Measured properties

| compound | volume of the unit cell [Å³], experimental |
|---|---|
| Mn (α, complex cubic (58 atoms), I-43m, 58 atoms per cell) | 708 |
| VB2 (P6/mmm, Z = 1, diffraction) | 24 |
| Np2Se5 (P42/nmc, 14 atoms per cell, 100 K, diffraction) | 316 |
| TlI (high-temperature cubic, Pm-3m, Z = 1, powder, 293 K, metastable at room temperature, X-ray diffraction) | 75 |
| YbCoGa5 (HoCoGa5-type tetragonal, P4/mmm, Z = 1, single crystal) | 118 |
| LaAl2 (C15, Fd-3m, Z = 8) | 536 |
| BH6C6O2F (P21/c, 64 atoms per cell, 294 K, diffraction) | 648 |
| RbCl (rock salt, Fm-3m, Z = 4, 293 K) | 281 |
| KBr (Fm-3m, Z = 4, single crystal, 298 K, grown from aqueous solution at 1 g, aged 4 years) | 287 |
| InTm (CsCl type, Pm-3m, Z = 1) | 52 |
| Pu (P21/m, 8 atoms per cell, diffraction) | 160 |
| Zr2Cu (I4/mmm, Z = 2, diffraction) | 116 |
| YCo2 (Fd-3m, Z = 8) | 376 |
| Cu5B2Pd5 (F-43m, 96 atoms per cell, 293 K, diffraction) | 1170 |
| Ca3Al2N4 (P21/c, 36 atoms per cell, 293 K, diffraction) | 494 |
| CuFe2O4 (tetragonally distorted H1_1 (spinel), I41/amd, 28 atoms per cell) | 299 |